Compound	Symmetry	Theory	Remark	Result	measured
FeVO3	R-3, no. 148	r2SCAN+U	-	largest atomic moment 3.87 μB; magnetisation 0.69 T; lead of parallel spins over the best other order -181.7 meV per magnetic atom	FeVO3 (phase not stated): saturation moment per atom 0.03 μB (4.2 K, at 11 kG, weak net moment, vibrating coil magnetometer)
GdBeSi	P-6m2, no. 187	DFT (r2SCAN)	-	largest atomic moment 7.22 μB; magnetisation 1.64 T; size of the spin polarisation at Fermi level 47 %; lead of parallel spins over the best other order 21 meV per magnetic atom	-
FeI3	R-3	r2SCAN+rVV10	-	largest atomic moment 3.81 μB; magnetisation 0.00 T; lead of parallel spins over the best other order -21 meV per magnetic atom	-
CoZrI4Br2	C2/m, no. 12	r2SCAN+U	-	largest atomic moment 2.58 μB; magnetisation 0.00 T; lead of parallel spins over the best other order -5 meV per magnetic atom	-
CsNiO	Cmcm, no. 63	DFT (r2SCAN)	-	largest atomic moment 0.72 μB; lead of parallel spins over the best other order -12.4 meV per magnetic atom	-
Co2NiSi	Fm-3m	DFT (r2SCAN)	-	largest atomic moment 1.39 μB; magnetisation 0.90 T; size of the spin polarisation at Fermi level 65 %; lead of parallel spins over the best other order 85 meV per magnetic atom	-
ThCr2Si2-type SrCo2P2	I4/mmm	DFT (r2SCAN)	the magnetic order is undecided	largest atomic moment 0.59 μB; magnetisation 0.16 T; size of the spin polarisation at Fermi level 29 %; lead of parallel spins over the best other order 2 meV per magnetic atom	-
FePO4	C2221	r2SCAN+U	-	largest atomic moment 3.86 μB; magnetisation 0.00 T; lead of parallel spins over the best other order -16 meV per magnetic atom	FePO4 (Pnma): ordered moment 4.15 μB (for Fe, at 2 K, by neutron diffraction, on a powder)
K2BaFe6O11	P4bm, no. 100	DFT (r2SCAN)	-	largest atomic moment 3.54 μB	-
Ag3F4	P21/c, no. 14	DFT (r2SCAN)	the magnetic order is undecided	largest atomic moment 0.52 μB; magnetisation 0.11 T; lead of parallel spins over the best other order 1 meV per magnetic atom	-
EuIr3B	Fd-3m, no. 227	DFT (r2SCAN)	-	largest atomic moment 6.55 μB; magnetisation 0.83 T; size of the spin polarisation at Fermi level 42 %; lead of parallel spins over the best other order 20 meV per magnetic atom	-
Mn3(NH3)S3	P21/m, no. 11	r2SCAN+rVV10	-	largest atomic moment 4.28 μB; magnetisation 0.00 T; lead of parallel spins over the best other order -114.5 meV per magnetic atom	-
ZnFeInO4	P2/m, no. 10	r2SCAN+U+rVV10	-	largest atomic moment 3.83 μB; magnetisation 0.00 T; lead of parallel spins over the best other order -117 meV per magnetic atom	-
alpha-MoCl4	C2/m, no. 12	r2SCAN+U+rVV10	-	largest atomic moment 1.43 μB; magnetisation 0.00 T; lead of parallel spins over the best other order -2 meV per magnetic atom	-
KMnTe2	I-4m2, no. 119	DFT (r2SCAN)	-	largest atomic moment 4.15 μB; magnetisation 0.35 T; size of the spin polarisation at Fermi level 100 %; lead of parallel spins over the best other order 32.3 meV per magnetic atom	-
VMoO3	R3c, no. 161	r2SCAN+U+rVV10	-	largest atomic moment 1.61 μB; magnetisation 0.00 T; lead of parallel spins over the best other order -97 meV per magnetic atom	-
RbPdCrF6	Imma, no. 74	DFT (r2SCAN)	-	largest atomic moment 2.35 μB; magnetisation 0.08 T; lead of parallel spins over the best other order -40 meV per magnetic atom	-
layered LiCrO2	R-3m, no. 166	DFT (PBE)	-	largest atomic moment 2.27 μB; magnetisation 0.00 T; lead of parallel spins over the best other order -116 meV per magnetic atom	ordered moment 2.68 μB (for Cr, neutron diffraction)
Fe(OH)2F	C2	DFT (r2SCAN)	-	largest atomic moment 3.92 μB; magnetisation 0.00 T; lead of parallel spins over the best other order -209 meV per magnetic atom	-
SrCa3FeO5	P2/m	r2SCAN+U	-	largest atomic moment 3.45 μB; magnetisation 0.00 T; lead of parallel spins over the best other order -15 meV per magnetic atom	-
Ac3Ir	R-3m	DFT (r2SCAN)	-	largest atomic moment 0.13 μB; magnetisation 0.02 T; size of the spin polarisation at Fermi level 0.0 %; lead of parallel spins over the best other order 5 meV per magnetic atom	-
PbMnSi2O6	C2, no. 5	r2SCAN+U	-	largest atomic moment 4.13 μB; magnetisation 0.00 T; lead of parallel spins over the best other order -20.3 meV per magnetic atom	-
Ba2FeZrO6	R-3m	r2SCAN+U	-	largest atomic moment 3.99 μB; magnetisation 0.34 T; lead of parallel spins over the best other order 27 meV per magnetic atom	-
LiFeCrVO7	P1, no. 1	r2SCAN+U	-	largest atomic moment 3.92 μB; magnetisation 0.00 T; lead of parallel spins over the best other order -49.2 meV per magnetic atom	-
K3CrS4	Fmm2, no. 42	DFT (PBE)	-	largest atomic moment 0.94 μB; magnetisation 0.05 T; size of the spin polarisation at Fermi level 100 %; lead of parallel spins over the best other order 5 meV per magnetic atom	-
Li3FeSiO5	C2	PBE+U	-	largest atomic moment 3.75 μB; magnetisation 0.00 T; lead of parallel spins over the best other order -189 meV per magnetic atom	-
Co2B	P6222, no. 180	DFT (r2SCAN)	-	largest atomic moment 1.47 μB; magnetisation 1.23 T; size of the spin polarisation at Fermi level 72 %; lead of parallel spins over the best other order 65 meV per magnetic atom	Co2B (I4/mcm): ordered moment 0.81 μB (single crystal, for Co, magnetometry), saturation moment per atom 0.507 μB (printed per 3d atom)
HgCr2Se4	Imma, no. 74	DFT (r2SCAN)	-	largest atomic moment 3.03 μB; magnetisation 0.44 T; size of the spin polarisation at Fermi level 100 %; lead of parallel spins over the best other order 22 meV per magnetic atom	HgCr2Se4 (Fd-3m): ordered moment 3 μB (for Cr, 2 K, saturation magnetization per Cr ion); HgCr2Se4 (spinel, Fd-3m): saturation moment per atom 0.771 μB (4 K)
LaMn2Ni3	P6/mmm, no. 191	DFT (r2SCAN)	-	largest atomic moment 3.56 μB; magnetisation 1.05 T; size of the spin polarisation at Fermi level 34 %; lead of parallel spins over the best other order 34 meV per magnetic atom	-
Li2Sc5Ag	P-6m2, no. 187	DFT (PBE)	-	largest atomic moment 0.26 μB; magnetisation 0.00 T; size of the spin polarisation at Fermi level 0.0 %; lead of parallel spins over the best other order 0.0 meV per magnetic atom	-
V2O2(OH)3	Cm, no. 8	DFT (r2SCAN)	-	largest atomic moment 1.10 μB; magnetisation 0.00 T; lead of parallel spins over the best other order -7 meV per magnetic atom	-
BeFe(BF4)F3	P1	r2SCAN+U	the magnetic order is undecided	largest atomic moment 3.43 μB; magnetisation 0.34 T; lead of parallel spins over the best other order 0.0 meV per magnetic atom	-